DFT results

Sn4Sb3Te (Cmmm)
functional: r²SCAN+rVV10
bulk modulus: 57 GPa

AgWCl6 (P-1, #2)
functional: r²SCAN+U+rVV10
electron effective mass: 1.10 electron masses

PbYAgF6 (P-31c)
functional: HSE
calculated least direct gap: 5.37 eV
calculated band gap with spin-orbit coupling: 4.85 eV
calculated least direct gap with spin-orbit coupling: 5.06 eV

SnGeSSe3 (P3m1), +2.4% biaxial strain in the (0001) plane
functional: rev-vdW-DF2
remark: doubtful: it relaxed to a cell whose proportions differ from the given one's by over 8%
energy relative to the unstrained cell: 6.166 meV/atom
mean in-plane stress, positive in tension: 1.462 GPa

GaAl2BP4 (Imm2, #44)
functional: MACE-MPA-0 (machine-learned potential)
volume: 18.2 Å³ per atom

Sc3Co8Sn (P3m1, #156)
functional: r²SCAN + SOC
magnetic anisotropy constant: 0.91 MJ/m³
magnetic anisotropy energy: 0.12 meV per magnetic atom
magnetic anisotropy field: 2.9 T
magnetic hardness parameter: 1.35
bound on the energy product: 126 kJ/m³
spin magnetisation: 0.79 T

AgCu3Ni2Sn2 (R-3m)
functional: r²SCAN
volume: 14.2 Å³ per atom

PdIn2 (I4/mcm, #140)
functional: r²SCAN
electrons per atom (filled shells, Pd 4d): 9.3
band centre from the Fermi level (filled shells, Pd 4d): -3.43 eV
electrons per atom (filled shells, In 5s): 1.2
band centre from the Fermi level (filled shells, In 5s): -5.18 eV
electrons per atom (filled shells, In 5p): 1.8
band centre from the Fermi level (filled shells, In 5p): -3.60 eV

Cs2PtH4 (P4_2/mnm, #136), holes
functional: r²SCAN + SOC
remark: The holes are so heavy that they may hop rather than move in bands, which the calculation assumes
highest power factor over relaxation time (300 K): 4.0 ×10¹⁰ W/(m K² s)
highest power factor over relaxation time (600 K): 3.0 ×10¹⁰ W/(m K² s)
highest power factor over relaxation time (900 K): 2.3 ×10¹⁰ W/(m K² s)

strontium titanium oxide (Imma, #74), Ti 2p3/2 core level
functional: HSE
binding energy from the valence band top: 455.48 eV

SrPdAl (P4/nmm, #129)
functional: r²SCAN
states at the Fermi level per eV per atom of its element (Sr 4d): 0.64
states at the Fermi level per eV per atom of its element (Pd 4d): 0.20
states at the Fermi level per eV per atom of its element (Al 3p): 0.62

TiFePt2 (I4/mmm)
functional: r²SCAN
bulk modulus: 219 GPa

Ba3Lu4O9 (R3, #146), neutral oxygen vacancy defect, 9b site (0.11, 0.76, 0.47), under O-rich conditions
functional: r²SCAN
unrelaxed formation energy: 6.72 eV
change of net moment: 0.0 μB

C14H32I4P2Se2 (P-1, #2)
functional: r²SCAN+rVV10
field gradient Vzz (P): 3.66 ×10²¹ V/m²
field gradient's asymmetry (P): 0.56
field gradient Vzz (Se): -45.7 ×10²¹ V/m²
field gradient's asymmetry (Se): 0.70

Ni3AuZn2 (P4/mmm)
functional: r²SCAN
formation energy: -0.12 eV per atom

zinc(II) selenide(11-21) surface (P6_3mc, #186)
functional: r²SCAN
surface energy: 0.49 J/m²
observed: ZnSe (F-43m): surface energy 0.6 J/m² ((110) face, fracture energy, fracture experiments)

EuPd(IO3)4 (P1, #1)
functional: r²SCAN
states at the Fermi level: 0.41 per eV per atom

AgCu2Al4 (R-3m, #166), same cell size and shape as AgCu2Sn4
functional: HISS
calculated band gap: 0.00 eV

HgIrF6 (R-3)
functional: r²SCAN shifted to the HSE06 gap
refractive index at 589 nm (across c): 1.89
refractive index at 589 nm (along c): 2.06

Mn2VSe6 (C2/m, #12), calculated at 600 K
functional: r²SCAN+rVV10
median free path (heat carriers): 17 nm
median speed (heat carriers): 2.2 km/s
median lifetime (heat carriers): 6.8 ps

chromium diselenide (Cmcm, #63)
functional: HSE
calculated band gap: 0.00 eV
observed: CrSe2 (1H (trigonal prismatic) monolayer, P63/mmc): band gap 0.75 eV (monolayer, film, nanostructure, scanning tunneling spectroscopy)

Cs8Sb2Po (Immm, #71)
functional: r²SCAN+rVV10
field gradient Vzz (Sb): -5.38 ×10²¹ V/m²
field gradient's asymmetry (Sb): 0.07
quadrupole coupling size (Sb): 70.7 MHz
highest NQR line (Sb): 21.2 MHz
field gradient Vzz (Po): 18.2 ×10²¹ V/m²
field gradient's asymmetry (Po): 0.13

Ba2MnRhO6 (Fm-3m, #225)
functional: r²SCAN
mean spins with what they induce (Mn): 5.3 μB

Pd4SnTe (Cmcm, #63)
functional: r²SCAN
resistivity times mean free path along worst axis: 24.4 ×10⁻¹⁶ Ω m²